{"formula": "iron(II) sulfide (FeS)", "sg": "#129", "case": "2D sheet, 2 monolayers", "xc": "DFT-LDA", "remark": "doubtful", "cleavage energy [J/m²]": 0.28}
{"formula": "Cs2PdI6", "sg": "#139", "xc": "HSE06 with spin-orbit coupling", "excess of the least direct gap over the band gap by HSE06 with spin-orbit coupling [eV]": 0.39, "narrowing of HSE06's band gap by spin-orbit coupling [eV]": 0.19}
{"formula": "TiTa2VC4", "sg": "#123", "xc": "DFT (PBE)", "calculated band gap [eV]": 0.00}
{"formula": "SbI3Br2Cl6", "sg": "#2", "xc": "HSE06 hybrid DFT", "calculated least direct gap [eV]": 2.11}
{"formula": "La2ThO4Se", "sg": "#123", "xc": "r2SCAN meta-GGA", "net magnetic moment [μB per atom]": 0.00}
{"formula": "hcp Cd", "sg": "P63/mmc", "xc": "r2SCAN meta-GGA", "remark": "doubtful", "mean Fermi velocity [10⁵ m/s]": 12.37}
{"formula": "B2 HfRu", "sg": "#221", "xc": "r2SCAN meta-GGA", "resistivity at 300 K [μΩ cm]": 5.5}
{"formula": "lanthanum copper oxysulfide (LaCuOS)", "sg": "#129", "case": "(1 0 0) facet, 7.9 Å thin film", "xc": "DFT (PBEsol)", "surface electron affinity [eV]": 2.39}
{"formula": "RbBF4", "sg": "I41/amd", "xc": "r2SCAN meta-GGA", "calculated least direct gap [eV]": 8.83}
{"formula": "CdI2-type vanadium ditelluride", "case": "2D sheet, 2 monolayers", "xc": "PBE+D3(BJ)", "cleavage energy [J/m²]": 0.66}
{"formula": "LuFeNiH6", "sg": "#216", "xc": "r2SCAN meta-GGA", "largest atomic moment [μB]": 0.95, "magnetisation [T]": 0.00, "lead of parallel spins over the best other order [meV per magnetic atom]": -43}
{"formula": "LiLu2SbO6", "sg": "#14", "xc": "HSE06 hybrid DFT", "volume [Å³ per atom]": 11.7}
{"formula": "CaC2-I", "sg": "I4/mmm", "measured": "CaC2 (P-1): volume 16.32 Å³/atom (diffraction)", "xc": "DFT (PBE)", "volume [Å³ per atom]": 16.2}
{"formula": "SrCdGe", "sg": "P-6m2", "xc": "DFT (PBEsol)", "bulk modulus [GPa]": 43}
{"formula": "Na4HgP2", "sg": "#166", "xc": "r2SCAN+rVV10", "static dielectric constant": 8.6}
{"formula": "Ru2B3", "sg": "#194", "measured": "volume 9.36 Å³/atom (diffraction)", "xc": "DFT (PBE)", "volume [Å³ per atom]": 9.4}